Simulation summary

Crystal & Space group & Case & observed & Method & Remark & Result \\
\hline
tetragonal ScKF₄ & #123 & - & ScKF4 (C2/m): volume = 16.71 Å³/atom (293 K, diffraction) & DFT (PBEsol) & - & volume per atom 13.3 A^3/atom \\
orthorhombic SrYPt₂ & #31 & - & - & DFT (r2SCAN) & - & elastic constant C11 114 GPa; elastic constant C12 64.5 GPa; elastic constant C13 72.1 GPa; elastic constant C22 106 GPa; elastic constant C23 49.5 GPa; elastic constant C33 125 GPa \\
Hf2Ti3Bi2 & C2/m & - & - & DFT (r2SCAN) & - & Hf 5d contribution to N(EF) in states per eV per Hf atom 0.41; Ti 3d contribution to N(EF) in states per eV per Ti atom 0.78; Bi 6s contribution to N(EF) in states per eV per Bi atom 0.012; Bi 6p contribution to N(EF) in states per eV per Bi atom 0.076 \\
trigonal LuHfSbO₆ & #149 & - & - & r2SCAN+D3(BJ) & - & static k value 15.0 \\
Ba2TiS4 & P21/m & Cl on S's site, site 2e at 0.63 0.25 0.95, in the growth that favours it most & - & r2SCAN+rVV10 with HSE06 band edges & further charges may be stable & defect formation energy ΔHD,q (q = +1, EF = EV) -0.97 eV; defect formation energy ΔHD,q (q = 0, EF = EV) 1.52 eV; defect formation energy ΔHD,q (q = -1, EF = EV) 5.47 eV \\
TiCu9 & C2/m & - & - & DFT (r2SCAN) & - & ε2^inter(0.5 eV) 62; ε2^inter(0.75 eV) 62; ε2^inter(1 eV) 44; ε2^inter(1.25 eV) 36; ε2^inter(1.5 eV) 33; ε2^inter(2 eV) 30 \\
BaTbAgTe3 & Cmcm & - & - & r2SCAN+rVV10 & - & NN Ag–Te separation 2.78 Å; NN Tb–Te separation 3.10 Å; NN Ba–Te separation 3.46 Å \\
hexagonal Laves phase TaFe₂ & - & dilute-limit V incorporation & - & DFT (r2SCAN) & it replaces Fe & E_sol at the solubility limit 0.06 eV; relaxation volume ΔV_rel 1.8 Å³ per solute atom; impurity moment μ_imp -0.7 Bohr magnetons \\
rhombohedral SrRuIr₂Ga₄ & #166 & - & - & DFT (r2SCAN) & - & Sr 4d contribution to N(EF) in states per eV per Sr atom 0.20; Ru 4d contribution to N(EF) in states per eV per Ru atom 0.79; Ir 5d contribution to N(EF) in states per eV per Ir atom 0.51; Ga 4s contribution to N(EF) in states per eV per Ga atom 0.046; Ga 4p contribution to N(EF) in states per eV per Ga atom 0.17 \\
orthorhombic NiCu₃ & #65 & - & - & DFT (r2SCAN) & - & ε′(633 nm) -13; imaginary part of the dielectric function at 633 nm 15 \\
tetragonal Sr₂Pt₃GaSi₄ & #115 & - & - & DFT (r2SCAN) & - & NN Pt–Si separation 2.45 Å; NN Ga–Si separation 2.55 Å; NN Sr–Si separation 3.23 Å \\
triclinic C₉H₉NO₅S & #2 & - & - & r2SCAN+rVV10 & - & average electron effective mass 7.50 m0 \\
orthorhombic Y₃InSe₆ & #36 & - & - & hybrid DFT (HSE06) & - & computed Eg 2.31 eV \\
cubic Ni₃Ir & #221 & - & - & DFT (r2SCAN) & - & plasma frequency ωp 6.27 eV; square root of the mean-square Fermi velocity 3.61 ×10⁵ m/s; ρλ 5.55 ×10⁻¹⁶ Ω m²; spin polarization of the current 18 % \\
trigonal V₂W₂S₇Te & #156 & - & - & rev-vdW-DF2 & - & average DOS within approximately ±0.4 eV of the Fermi level 0.333 states/eV per atom; spin polarisation near the Fermi level -21.97 %; maximum atom-resolved spin moment 0.719 Bohr magnetons \\
cubic Ca₆ZrO₈ & #225 & p-type conduction & - & HSE06+SOC & - & Seebeck coefficient α for a doping density of 1e+18/cm³ at 900 K 881 μV/K; Seebeck coefficient α for a doping density of 1e+19/cm³ at 900 K 683 μV/K; Seebeck coefficient α for a doping density of 1e+20/cm³ at 900 K 484 μV/K; Seebeck coefficient α for a doping density of 1e+21/cm³ at 900 K 286 μV/K \\
monoclinic Sr₅Ga₆O₁₄ & #14 & - & - & hybrid DFT (HSE06) & - & computed lowest direct bandgap 4.76 eV; computed electronic band gap Eg with SOC included 4.76 eV \\
monoclinic Pb₄Hg₂Se₄TeS & #8 & - & - & DFT (PBEsol) & - & lowest ω_opt(Γ) (< 0 if imaginary) 12.42 cm^-1 \\
C4H8ClLiO2 & P212121 & - & - & r2SCAN+rVV10 & - & average net Bader charge per Li atom 0.90 e; average net Bader charge per H atom 0.05 e; average net Bader charge per C atom 0.46 e; average net Bader charge per O atom -1.15 e; average net Bader charge per Cl atom -0.85 e \\
crystalline Ni3W on amorphous Al2O3 with 4.5 O/nm² between them & - & - & - & DFT (r2SCAN) & a learned potential made the glass & vacuum work function of the separated metal slab 5.578 eV; work per unit area to separate the interface without relaxation 2.083 J m⁻² \\
FrCr(CO3)2 & R-3 & - & - & r2SCAN+U & - & size of the spin moment per chromium atom with spin-orbit interaction included 2.47 Bohr magnetons; net spin magnetisation including spin-orbit coupling 3.00 μB per formula unit \\
monoclinic YBiS₃ & #11 & - & - & r2SCAN+rVV10 shifted to the HSE06 gap & - & refractive index extrapolated to infinite wavelength 2.73; electronic contribution to the dielectric constant 7.45; refractive index n (λ = 589 nm) 2.98; birefringence in the long-wavelength limit 0.241; birefringence Δn at 589 nm 0.315; direct absorption onset at α = 1 μm⁻¹ 2.73 eV \\
cubic TiO₂ & #227 & - & - & DD-RSH-CAM & - & computed DD-RSH-CAM minimum direct gap minus fundamental gap 0.00 eV \\
monoclinic Cs₄Si₂AsP₃ & #8 & - & - & DFT (PBEsol) & - & formation energy from the elements -0.52 eV atom⁻¹ \\
tetragonal CuAlCl₄ & #112 & - & optical gap = 4.39 eV (powder, diffuse reflectance) & hybrid DFT (HSE06) & - & computed lowest direct bandgap 4.70 eV \\
tetragonal Y₂FeAl₄Ge₂ & #139 & - & - & DFT (r2SCAN) & - & average net Bader charge per Y atom 1.56 e; average net Bader charge per Fe atom -4.18 e; average net Bader charge per Al atom 1.32 e; average net Bader charge per Ge atom -2.11 e \\
GdY3Fe4O12 & Pm & - & - & r2SCAN+U & - & E_hull 1 meV per atom; theoretical density 6.14 g/cc \\
monoclinic Sc₃In₂Se₆ & #12 & - & - & r2SCAN+rVV10 & - & average net Bader charge per Sc atom 1.77 e; average net Bader charge per In atom 0.83 e; average net Bader charge per Se atom -1.16 e \\
monoclinic Rb₂Co₃F₈ & #12 & - & - & hybrid DFT (HSE06) & - & highest Co on-site moment magnitude within atom-centered spheres 2.65 Bohr magnetons \\
CoCrP2 & P21/m & Fe substituting for Co, 25% Fe & - & hybrid DFT (HSE06) & - & average DOS within approximately ±0.4 eV of the Fermi level 0.379 states/eV per atom \\
triclinic Ba₄ZrN₄ & #2 & - & - & DFT (r2SCAN) & - & specific heat cv at 298 K 0.286 J g⁻¹ K⁻¹ \\
triclinic K₃AlAs₂ & #2 & Hᵢ, under the most favorable growth conditions for the defect & - & r2SCAN+rVV10 with HSE06 band edges & further charges may be stable & defect formation energy ΔHD,q (q = +1, EF = EV) 0.20 eV; defect formation energy ΔHD,q (q = -1, EF = EV) 0.97 eV \\